Simulation summary

CaY2F8 (space group Fmm2), electrons by HSE06+SOC -> peak thermoelectric power factor per relaxation time at room temperature 3.3 ×10¹⁰ W/(m K² s), peak thermoelectric power factor per relaxation time at 600 K 9.0 ×10¹⁰ W/(m K² s), peak thermoelectric power factor per relaxation time at 900 K 16 ×10¹⁰ W/(m K² s)
delta′-NbN (space group P63/mmc) by r²SCAN, from the Fermi surface -> mean plasma frequency 3.10 eV; vs experiment: NbN (Fm-3m): plasma energy = 7.17 eV (film, 295 K, Drude-Lorentz fit to published optical spectra)
Cu2TeS3 (space group Cc), (010) surface, ending in CuS over S, from the bulk band edges by HSE -> E_vac − E_VBM 5.24 eV
NaVO2 (space group C2/m) by r²SCAN+U -> formation energy -2.35 eV/atom
Mn2FeAl (space group P4mm) by r²SCAN -> density 5.96 g cm⁻³
Sc5Al2 (space group R-3m) by r²SCAN -> Sc 3d electron count per atom (filled states) 1.9, occupied Sc 3d band center relative to the Fermi level -1.19 eV, Al 3p electron count per atom (filled states) 2.7, occupied Al 3p band center relative to the Fermi level -2.04 eV
cubic LaSe(100) grown on cubic antiperovskite Ca3PN(100) by r²SCAN+rVV10 -> minimum interfacial distance 2.25 Å, interface dipole barrier 0.74 eV
UP2O7 (space group P1) by r²SCAN+U shifted to the HSE06 gap -> long-wavelength refractive index 1.60, electronic part of the relative permittivity (εel) 2.57, refractive index at 589 nm 1.62, double refraction at long wavelengths 0.007, double refraction for 589 nm light 0.008, Abbe coefficient 47
SnF4 (space group P21/c) by r²SCAN+rVV10 -> tin electric field gradient (Vzz) -26.9 ×10²¹ V/m², tin electric field gradient (EFG) asymmetry parameter 0.13
MgPt2Zn2Ga2 (space group R-3m) by r²SCAN (remark: metallic, and in good metals electrons carry most of the heat) -> electronic part of the thermal conductivity at room temperature derived from the electrical resistivity via the W–F law 85 W/m-K, B/G 3.10, longitudinal sound velocity 4.20 km/s, transverse sound velocity 1.99 km/s, mean sound velocity vm 2.24 km/s, Debye temperature (ΘD) 266 K, κ_min 0.72 W/m-K
Ir2PdZn9 (space group P4/mmm) by r²SCAN -> optical dielectric constant (real part, 633 nm) -10, ε″(633 nm) 7.8
B_Si at the ScSi(010)/Si(001) interface, 1.69 x 10^14 cm^-2 by HSE (remark: another sort of site lies lower; a nearly equal site gives another shift; the Fermi level reaches a band edge; a lone dopant may differ; an idealized interface; the same calculation in r2SCAN failed its lab check) -> Schottky barrier height for electrons 0.12 eV, barrier height for hole injection from the contact 1.03 eV
rhombohedral Bi2Se3, bismuth-on-selenium antisite defect, multiplicity 6, Wyckoff letter c, fractional position 0, 0, 0.21 by r²SCAN+rVV10 with HSE06 band edges -> unpaired-electron count n_unp at a net charge of 0 1, unpaired-electron count n_unp at a net charge of -1 0.00
2H-WS2, small hole polaron by r²SCAN+rVV10 (remark: no self-trapped carrier was found) -> energy gain of the trapped state over the delocalized state 0.00 eV
Sr8InGa2 (space group Imm2) by r²SCAN -> DOS at EF 0.34 per eV per atom
HfTi2S6 (space group P-31m), -1.5% biaxial strain in the (0001) plane by vdW-DF-cx -> wavenumber of the lowest-lying optical phonon at the Brillouin zone centre (negative if imaginary) 76.96 cm⁻¹